DFT results

compound  symmetry  method  constant-volume heat capacity at 50 K [J/(mol K)]  constant-volume heat capacity at 100 K [J/(mol K)]  constant-volume heat capacity at 200 K [J/(mol K)]  constant-volume heat capacity at 298 K [J/(mol K)]  constant-volume heat capacity at 600 K [J/(mol K)]  constant-volume heat capacity at 1000 K [J/(mol K)]  experiment
orthorhombic CaF2  -  r2SCAN  8.7  30.3  56.1  65.1  72.3  73.8  CaF2 (fluorite, Fm-3m): heat capacity = 66.9 J/(mol K) (single crystal, 296.5 K)
chalcopyrite TlCuS2  -  r2SCAN  35.2  62.0  86.0  93.2  98.0  99.2  -
InAlTe3  Cc  r²SCAN+rVV10  58.0  89.5  112.0  118.5  123.0  124.0  -
monoclinic SrGeMoO5  C2/c, monoclinic  r²SCAN+U  24.0  65.6  123.2  152.8  184.8  193.6  -
monoclinic Ba2SiO4  P21/m, monoclinic  r2SCAN  38.5  74.9  112.0  133.0  159.6  168.7  Ba2SiO4 (Pnma): heat capacity = 134.9 J/(mol K) (298 K)
CdI2-type SiS2  P-3m1  r²SCAN+rVV10  5.7  23.1  50.4  61.8  71.1  73.5  SiS2 (Ibam): heat capacity = 77.5 J/(mol K) (298 K)
double perovskite La2CoIrO6  -  r²SCAN+U  39  97  172  206  237  245  -
orthorhombic InAl4Sb5  Imm2, orthorhombic  r²SCAN+rVV10  83  148  210  230  244  248  -
NiIrF6  R-3  r²SCAN+U  28.8  76.0  136.0  163.2  188.8  195.2  -
orthorhombic CaMnOSe  Cmc21, orthorhombic  r2SCAN  24.0  52.8  78.8  88.8  96.8  98.8  -
monoclinic CsRbAuSb  P21/m, monoclinic  r²SCAN+rVV10  70.8  89.6  96.8  98.4  99.6  99.6  -
monoclinic FeTaTe3  P21/m, monoclinic  r²SCAN+rVV10  50.5  91.5  114.5  120.0  123.5  124.5  -
ZrCu5  F-43m  r2SCAN  42.6  96.6  132.0  141.0  147.6  148.8  -
cubic CuBC4N4  P-43m, cubic  r2SCAN  37  80  135  164  202  223  -
B20 PtAl  P213, cubic  r2SCAN  13.6  27.6  41.0  45.4  48.6  49.4  -
tetradymite-type Sb2Te2Se  R-3m  r²SCAN+rVV10  70.0  105.5  119.5  122.0  124.0  124.5  -
monoclinic Sr2GeTe2S2  P21/m, monoclinic  r²SCAN+rVV10  75.6  122.5  155.4  165.2  172.2  173.6  -
orthorhombic CsSmCdSe3  Cmcm, orthorhombic  r²SCAN+rVV10  75.0  119.4  140.4  145.2  148.8  149.4  -
orthorhombic Cu3Sn  Cmcm, orthorhombic  r2SCAN  37.6  73.6  92.0  96.0  98.8  99.6  Cu3Sn (orthorhombic Cu3Ti type, Pmmn): heat capacity = 101 J/(mol K)
Sr-åkermanite (Sr2MgSi2O7)  -  r2SCAN  36  92  166  209  266  286  -
tetragonal Ga2Te3  I41md, tetragonal  r²SCAN+rVV10  57.0  92.5  114.5  120.0  123.5  124.5  Ga2Te3 (cubic zinc blende with disordered cation vacancies, F-43m): heat capacity = 125.1 J/(mol K) (powder, 298 K, Tian-Calvet and relaxation calorimetry)
Li2Ta4O11  R-3c  r2SCAN  48  131  253  320  389  411  -
tetragonal K2CoV2O7  P-421m, tetragonal  r²SCAN+U  62  125  192  229  275  289  -
Ag2CdSiTe4  I-42m  r²SCAN+rVV10  99.2  151.2  182.4  191.2  197.6  198.4  -
hexagonal SrGaSbO  P63mc, hexagonal  r2SCAN  30.8  59.6  82.8  90.8  97.2  98.8  -
monazite-type CaSO4  P21/c, monoclinic  r2SCAN  16.8  46.2  78.6  98.4  128.4  141.0  CaSO4 (anhydrous, Cmcm): heat capacity = 99.6 J/(mol K) (298 K)
orthorhombic La4O4Se3  Amm2, orthorhombic  r2SCAN  74  151  221  246  266  272  -
trigonal KAg2FeV2O8  P-3, trigonal  r²SCAN+U  77  151  234  276  323  339  -
trigonal CaMn2Bi2  P-3m1, trigonal  r²SCAN+rVV10  56.0  96.0  116.0  120.5  123.5  124.5  -
tetragonal DyRu2Ge2  I4/mmm, tetragonal  r2SCAN  37.0  76.5  107.5  116.5  122.5  124.0  -
Sn5O2(PO4)2  P-1  r2SCAN  88  168  260  313  382  408  -
monoclinic Li4Sr3Si2N6  C2/m, monoclinic  r2SCAN  38  99  206  270  340  362  -